Reported measurements

Task: give the experimental result for C5H3O3 (C2/c, Z = 8, 296 K, diffraction).
Answer: cell volume V 921.5 Å³

Task: give the experimental result for C7H3MnO3 (P-1, Z = 2, 150 K, diffraction).
Answer: cell volume V 339.9 Å³

Task: give the experimental result for ZnPH7C5N2O3 (P21/c, 76 atoms per cell, 293 K, diffraction).
Answer: cell volume V 782 Å³

Task: give the experimental result for MgFe2O4 (spinel, Fd-3m, Z = 8, ceramic, slowly cooled (annealed), X-ray powder diffraction).
Answer: cell volume V 586.8 Å³